Task: estimate the DFT (r2SCAN) result for cubic Ti4N [Pm-3m].
Answer: density of states within about 0.4 eV of the Fermi energy 0.944 states/eV per atom

Task: estimate the r2SCAN+rVV10 shifted to the HSE06 gap result for CsTmS2 [R-3m].
Answer: refractive index for 589 nm light polarised normal to the c axis 2.28 and real part of the refractive index for E ∥ c at 589 nm 2.23

Task: estimate the DFT (LDA) result for tetragonal ordered W0.5Mo0.5Si2 [P4/mmm].
Answer: heat of formation -0.52 eV atom⁻¹

Task: estimate the DFT (r2SCAN) result for monoclinic praseodymium niobate (600 K).
Answer: force from third-order IFCs as % of that from second-order IFCs at classical thermal displacements 20, 100 × τ_4ph⁻¹/τ_total⁻¹ for heat-carrying modes 28 and percentage contribution of tunneling to thermal conductivity 31

Q: What does RPBE give for Sc2Ru2In [P4/mbm] (remark: −0.59 eV on another face)?
A: The energy of nitrogen adsorption with the revised Perdew–Burke–Ernzerhof (RPBE) functional is -1.64 eV.

Task: estimate the DFT (r2SCAN) result for tetragonal ordered Cs0.5Na0.5H [P4/nmm].
Answer: volume 22.6 Å³ per atom

Q: What does DFT-PBEsol give for hexagonal CaRh3Sn2 [P6mm]?
A: The min. optical phonon freq. at Γ (imag. as negative) is 66.62 cm^-1.

When Mn5Si3 (P63/mcm) is measured, the ordered moment is 2.3 μB (for Mn, the largest of the sites' moments).
Q: What does vdW-DF3-opt2 give for hexagonal Mn5Si3 [P63/mcm]?
A: The spin contribution to the Mn magnetic moment is 2.29 Bohr magnetons.

Task: estimate the r2SCAN with spin–orbit coupling result for monoclinic BaPbGeS4 [P21/m].
Answer: magnitude of the valence-band spin splitting 0.00 meV, valence-band spin-splitting constant 0.00 eV Å, conduction-band spin splitting Δ_c 0.00 meV and conduction band spin splitting parameter α_c 0.00 eV Å

Task: estimate the DFT (r2SCAN) result for rhombohedral Y3Pd8Cu [R3m].
Answer: ratio of absorption cross-section to particle volume for a small sphere suspended in water at wavelengths of 400 to 700 nm 16 μm²/μm³ and ratio of absorption cross-section to particle volume for a small sphere suspended in water at wavelengths of 700 to 1350 nm 5.8 μm²/μm³

Task: estimate the r2SCAN+rVV10 shifted to the HSE06 gap result for CsCu2AuS2 [C2/m].
Answer: calculated energy difference ΔE (absorption onset minus band gap) 0.55 eV, optical absorption edge at 10 μm⁻¹ (direct transitions only) 2.99 eV, optical absorption coefficient for vertical transitions at a wavelength of 589 nm 0.00 per μm and ideal PCE at 0.5 μm absorber thickness (direct transitions only) 4.8 %

Task: estimate the r2SCAN+rVV10 result for orthorhombic YSb3 [Pmm2].
Answer: calculated density 6.26 g/cm3

Q: What does PET-OMat-S (machine-learned potential) give for tetragonal YScIn2N4 [P-42m]?
A: The volume is 16.3 Å³ per atom.

Q: What does r2SCAN+rVV10 give for BaSrNi3 [P3m1]?
A: The interband ε_2 at 0.5 eV is 65, the interband ε_2 at 0.75 eV is 43, the interband ε_2 at 1 eV is 28, the interband ε_2 at 1.25 eV is 18, the interband ε_2 at 1.5 eV is 13 and the interband ε_2 at 2 eV is 10.

Task: estimate the hybrid DFT (HSE06) result for tetragonal Pb5Ti6SnO18 [P4mm] (remark: relaxed again to a c axis 9% longer than its try's).
Answer: B (HSE06) 68 GPa, shear modulus (HSE06) 44 GPa and modulus of elasticity (HSE06) 108 GPa

Task: estimate the r2SCAN+rVV10 result for triclinic C10H9BrN2O3 [P-1].
Answer: electron effective mass along a direction 3° from [10−1] 2.8 m0 and effective mass m_n* for electrons 27° away from the a axis 14 m0

Task: estimate the r2SCAN+SOC result for LaYPd2 [Amm2].
Answer: volume 23.9 Å³ per atom

Q: What does DFT (r2SCAN) give for monoclinic ScMg2Au8 [C2/m]?
A: The mean Bader atomic volume of scandium is 10.2 Å3, the mean Bader atomic volume of magnesium is 5.6 Å3 and the mean Bader atomic volume of gold is 21.5 Å3.

Task: estimate the DFT (r2SCAN) result for monoclinic AuBiAs2 [C2/m].
Answer: unsigned quadrupole coupling constant (QCC) of As 53.9 MHz and position of the highest-frequency peak in the arsenic NQR spectrum 30.6 MHz

Task: estimate the DFT (r2SCAN) result for monoclinic Fe6Al5Ge [P2/m].
Answer: volume 12.8 Å³ per atom

Task: estimate the r2SCAN+rVV10 result for the orthorhombic SrZnO2(100)/orthorhombic InGaN2(010) [wurtzite (10-10)] interface.
Answer: interfacial work of separation 1.92 J/m², smallest cross-interface atomic separation 1.84 Å and dipole-induced potential shift at the interface -0.87 eV

Task: estimate the hybrid DFT (HSE06) result for the La_Zr-Mg_Hf associate in ordered Hf0.5Zr0.5O2 [Pc] (ordered alloy) (remark: the host may rearrange around La_Zr–Mg_Hf(+1); the host may rearrange around Mg_Hf(+1); a lower state of Mg_Hf(+1) may be missing).
Answer: pairing energy ((La_Zr–Mg_Hf)⁺ from La_Zr⁰ + Mg_Hf⁺, positive if bound) 1.25 eV

Q: What does DFT (r2SCAN) give for monoclinic EuRh(PO4)2 [C2/m]?
A: The calculated E_g is 0.00 eV.

Task: estimate the TASK result for Cs2PdF3Br [Amm2] (remark: doubtful).
Answer: harmonic average of the effective mass of holes over crystal directions 5.317 m0

Q: What does r2SCAN with spin–orbit coupling give for conduction electrons in orthorhombic Sr8Cu3In4N5 [Immm] (remark: The undoped crystal's own electrons and holes change the coefficient by 10 μV/K or more up to 10²¹ per cm³ at 300 K, up to 10²¹ at 600 K and up to 10²¹ at 900 K, and the second set's often at heavier doping and lower temperature too. Those values, of which some even have their sign reversed, hang on the overlap, and on giving electrons and holes the same relaxation time. r2SCAN can close a real gap)?
A: The Seebeck coefficient (1e+18 cm⁻³ doping, 900 K) is 9 uV/K, the Seebeck coefficient (1e+19 cm⁻³ doping, 900 K) is 9 uV/K, the Seebeck coefficient (1e+20 cm⁻³ doping, 900 K) is 8 uV/K and the Seebeck coefficient (1e+21 cm⁻³ doping, 900 K) is 18 uV/K.

Q: What does SCAN+rVV10 give for tetragonal AgCuZnSiSe4 [I-4]?
A: The calculated min. direct gap is 0.672 eV.

Task: estimate the r2SCAN+rVV10 result for monoclinic C13H9N5O5Zn [C2/c].
Answer: energy above the convex hull 321 meV/atom, atomisation energy per atom 5.10 eV atom⁻¹ and calculated density 2.02 g/cm3

Q: What does r2SCAN with spin–orbit coupling give for conduction electrons in trigonal Sr3TeS2 [P-3m1]?
A: The Seebeck coefficient (1e+18 cm⁻³ doping, 900 K) is -637 uV/K, the Seebeck coefficient (1e+19 cm⁻³ doping, 900 K) is -439 uV/K, the Seebeck coefficient (1e+20 cm⁻³ doping, 900 K) is -246 uV/K and the Seebeck coefficient (1e+21 cm⁻³ doping, 900 K) is -84 uV/K.

Task: estimate the DFT (r2SCAN) result for orthorhombic Y3IrSn [Cmcm].
Answer: R(450 nm) 43 %, R(550 nm) 50 %, R(633 nm) 51 % and R(650 nm) 51 %

Q: What does vdW-DF2 give for monoclinic lead sesquioxide [P21/c]?
A: The unit-cell parameter a is 7.856 Å, the unit-cell parameter b is 5.917 Å, the cell parameter along the c axis is 8.092 Å and the ∠(a, c) is 112.57 degrees.

Task: estimate the DFT (r2SCAN) result for cubic Hf6Ni7Ga16 [Fm-3m].
Answer: average Bader charge of Hf 1.31 e, average Bader charge of Ni -0.65 e and average Bader charge of Ga -0.21 e

Task: estimate the r2SCAN+DMFT at 600 K with a fixed double counting result for tetragonal Mn3Fe3Ga2 [P-4m2] (double counting: fixed, bands: r2scan, kelvin: 600).
Answer: relative DMFT spectral weight of the magnetic ions at the poorer gap edge (taken as 0 for no gap or a gap set by a wide band) 0.00 % and site-averaged persistent magnetic moment μ_Mn in DMFT 2.63 Bohr magnetons